Computed values

Task: estimate the PET-OMAD-S (machine-learned potential) result for layered LiRhO2 (R-3m).
Answer: coefficient of linear expansion at 300 K averaged over the three principal axes 13.91 ×10⁻⁶ K⁻¹, mode-averaged Grüneisen parameter at T = 300 K 1.388, isobaric heat capacity Cp at T = 300 K 79.12 J/(mol K) and S(298.15 K) 69.24 J/(mol K)

Task: estimate the PBE result for rocksalt BaO (Fm-3m).
Answer: coefficient of linear expansion at 300 K averaged over the three principal axes 18.24 ×10⁻⁶ K⁻¹, mode-averaged Grüneisen parameter at T = 300 K 2.126, isobaric heat capacity Cp at T = 300 K 48.80 J/(mol K) and S(298.15 K) 74.28 J/(mol K)
Measurements on it find a linear thermal expansion coefficient of 17.8 10⁻⁶/K (mean), a Grüneisen parameter of 1.56, a heat capacity of 47.78 J/(mol K) and a standard entropy of 70.42 J/(mol K) (298 K).

Q: What does a learned potential, harmonic, at constant volume, on a structure that the potential relaxed and DFT didn't give for Tl2PtBr4 (P4/mmm)?
A: The harmonic phonon heat capacity at 298 K calculated with a machine-learned potential is 170.1 J/(mol K).

Q: What does r2SCAN, harmonic, at constant volume give for YRh2Zn3 (Pma2) (element: Y)?
A: The harmonic heat capacity CV at 298 K (r2SCAN) is 142.2 J/(mol K).

Task: estimate the PBEsol with the coupling to phonons result for AuCu3-type YPd3.
Answer: electronic heat capacity coefficient γel 6.98 mJ/(mol K²)
In the lab, YPd3 (Pm-3m) shows a Sommerfeld coefficient of 3.5 mJ/(mol K²).

Q: What does PET-OMAD-S (machine-learned potential) give for Ir2CuAl (P4/mmm)?
A: The minimum optical phonon frequency ω_min at the Γ point (imaginary modes negative) is 74.68 cm⁻¹, the coefficient of linear expansion at 300 K averaged over the three principal axes is 9.682 ×10⁻⁶ K⁻¹, the mode-averaged Grüneisen parameter at T = 300 K is 2.291, the isobaric heat capacity Cp at T = 300 K is 93.64 J/(mol K) and the S(298.15 K) is 126.08 J/(mol K).

Q: What does PBEsol with the coupling to phonons give for cubic ReO3 (Pm-3m)?
A: The electronic heat capacity coefficient γel is 2.41 mJ/(mol K²).
In the lab, ReO3 (Pm-3m) shows a Sommerfeld coefficient of 2.8 mJ/(mol K²) (below 4 K, by quasi-adiabatic calorimetry, on a single crystal).

Task: estimate the PET-OMAD-S (machine-learned potential) result for rocksalt TiC (Fm-3m).
Answer: coefficient of linear expansion at 300 K averaged over the three principal axes 4.198 ×10⁻⁶ K⁻¹, mode-averaged Grüneisen parameter at T = 300 K 1.193, isobaric heat capacity Cp at T = 300 K 34.98 J/(mol K) and S(298.15 K) 25.92 J/(mol K)
Experiment gives it a linear thermal expansion coefficient of 7.4 10⁻⁶/K (B1 (NaCl), MC_x), a heat capacity of 8.08 cal/(mol K) (298.15 K, low-temperature calorimetry) and a standard entropy of 24.27 J/(mol K) (298 K).

Task: estimate the PBEsol, harmonic, at constant volume result for MoGeSi (P4/nmm).
Answer: harmonic Cv(298 K) from PBEsol 65.1 J/(mol K)

Q: What does a learned potential, harmonic, on a structure that the potential relaxed and DFT didn't give for NbP5O15 (P1)?
A: The upper-to-lower edge frequency ratio of the lowest phonon band gap (machine-learning potential, 1 if no gap) is 1.08, the MLIP zero-point energy E_ZPE is 102.8 meV atom⁻¹ and the harmonic lattice entropy at 298 K from ML force field phonons is 313 J/(mol K).

Task: estimate the r2SCAN, harmonic result for orthorhombic Ni3Sb.
Answer: first phonon band gap edge ratio from r2SCAN (upper/lower, 1 when there is no gap) 1, zero-point energy (ZPE) calculated with r2SCAN 30.6 meV atom⁻¹ and lattice vibrational entropy (r2SCAN, T = 298 K) 131.6 J/(mol K)

Task: estimate the PBEsol result for ε-TiH2 (at a pressure of 9 GPa).
Answer: minimum optical phonon frequency ω_min at the Γ point (imaginary modes negative) 1230 cm⁻¹, coefficient of linear expansion at 300 K averaged over the three principal axes 4.188 ×10⁻⁶ K⁻¹, mode-averaged Grüneisen parameter at T = 300 K 1.040, isobaric heat capacity Cp at T = 300 K 26.340 J/(mol K) and S(298.15 K) 25.449 J/(mol K)
As measured, TiH2 (Fm-3m) at ambient pressure has a linear thermal expansion coefficient of 12.53 10⁻⁶/K (powder, 303 to 673 K, in-situ EXAFS). As measured, TiH2 (I4/mmm) at ambient pressure has a heat capacity of 30.3 J/(mol K) (298.15 K) and a standard entropy of 29.7 J/(mol K) (298.15 K).

Task: estimate the PET-OMAD-S (machine-learned potential) result for body-centered tetragonal In (at a pressure of 2 GPa).
Answer: coefficient of linear expansion at 300 K averaged over the three principal axes 10.93 ×10⁻⁶ K⁻¹, mode-averaged Grüneisen parameter at T = 300 K 1.034, isobaric heat capacity Cp at T = 300 K 24.90 J/(mol K) and S(298.15 K) 53.22 J/(mol K)
Measurements on In (I4/mmm) at ambient pressure find a linear thermal expansion coefficient of 31.4 10⁻⁶/K (298 K), a Grüneisen parameter of 2.24 (at normal volume (V/V0 = 1)) and a heat capacity of 26.7 J/(mol K) (298 K). Measurements on In (face-centered tetragonal, I4/mmm) at ambient pressure find a standard entropy of 13.82 cal/(mol K).

Task: estimate the PET-OMAD, quasi-harmonic to first order, at constant pressure (on a structure that the potential relaxed and DFT didn't) result for TaRuSb (F-43m).
Answer: constant-pressure heat capacity at 300 K from a machine-learning potential 72.0 J/(mol K)

Task: estimate the PET-OMAD-S (machine-learned potential) result for Al2PN (R3m).
Answer: minimum optical phonon frequency ω_min at the Γ point (imaginary modes negative) 74.60 cm⁻¹, coefficient of linear expansion at 300 K averaged over the three principal axes 4.662 ×10⁻⁶ K⁻¹, linear thermal expansion coefficient perpendicular to the c axis at 300 K 8.114 ×10⁻⁶ K⁻¹, linear thermal expansion coefficient parallel to the c axis at 300 K -2.242 ×10⁻⁶ K⁻¹, mode-averaged Grüneisen parameter at T = 300 K 0.750 and isobaric heat capacity Cp at T = 300 K 76.12 J/(mol K)

Task: estimate the PET-MAD, quasi-harmonic to first order, at constant pressure (on a structure that the potential relaxed and DFT didn't) result for LaIrP (I41md).
Answer: constant-pressure heat capacity at 300 K from a machine-learning potential 72.3 J/(mol K)